K2CaV2O7 [P-1, #2] was studied in r2SCAN, where its mean atomic volume equals 16.0 Å³ per atom. Measurements on it find a volume of 16.20 Å³/atom (298 K, diffraction).

Within r2SCAN, Y4CS2 [Cmmm, #65] is found to have a bulk modulus B0 of 82 GPa.

EuPaN2 [R-3m, #166] was studied in r2SCAN, where its N(EF) with SOC equals 0.39 per eV per atom.

Within r2SCAN, recoil-free γ-ray resonance absorption by antimony-121 in Au3InGaSb [P21/m, #11] is found to have a δ(Sb) relative to InSb of -2.94 mm/s, a Sb quadrupole coupling constant of -1.49 mm/s, a Sb-site Vzz of 3.40 ×10²¹ V/m² and an EFG asymmetry parameter η at the Sb site of 0.18.

Within r2SCAN, Cu3AlTe2I2 [P-4m2, #115] is found to have a formation energy of -0.31 eV per atom.

dolomite-type CaSn(BO3)2 was studied in r2SCAN, where its bulk modulus B0 equals 129 GPa.

Sr2Ni2Zn [R-3m, #166] was studied in r2SCAN+rVV10, where its n(Ni 3d) per atom summed over filled states equals 9.1, its Ni 3d-band center vs. EF (occupied states) equals -1.69 eV, its n(Zn 3d) per atom summed over filled states equals 10 and its Zn 3d-band center vs. EF (occupied states) equals -7.26 eV.

Sr2HoBiO6 [P21/c, #14] was studied in r2SCAN (remark: 4f moments left out), where its magnetic moment per atom equals 0.00 μB per atom.

Ti4W2C3S3 [C2/c, #15] was studied in r2SCAN, where its electronic DOS at the Fermi energy equals 0.34 per eV per atom.

Within r2SCAN, Ti8C4Bi [C2/m, #12] is found to have a modulus of elasticity in shear of 78.2 GPa, a modulus of elasticity of 200 GPa, a Poisson's ratio of 0.28, a crystallographic density Dx of 5.89 g cm⁻³, a bulk modulus B of 151 GPa and an AU of 0.88.

TlCu6O8Br [Fm-3m, #225] was studied in HSE06, where its maximum absolute site-projected moment within Cu spheres equals 0.72 μ_B.

tungsten carbide [Cmcm, #63] was studied in PBEsol, where its lowest q = 0 optical phonon frequency ν_opt (minus sign if imaginary) equals 101.1 cm⁻¹.